Ti2Ag (I4/mmm, No. 139) by r2SCAN meta-GGA => volume 17.1 Å3/atom
Ni3PtAl4 (Im-3m, No. 229) by EAM (force field) => volume 13.4 Å3/atom
Nb3Sb (Pm-3n, No. 223) by r2SCAN meta-GGA => volume 18.4 Å3/atom; vs expt.: volume = 18.19 Å³/atom (diffraction)
RbO3Cl (R3m, No. 160) by revPBE+D3(BJ) => volume 17.9 Å3/atom; vs expt.: volume = 17.51 Å³/atom (diffraction)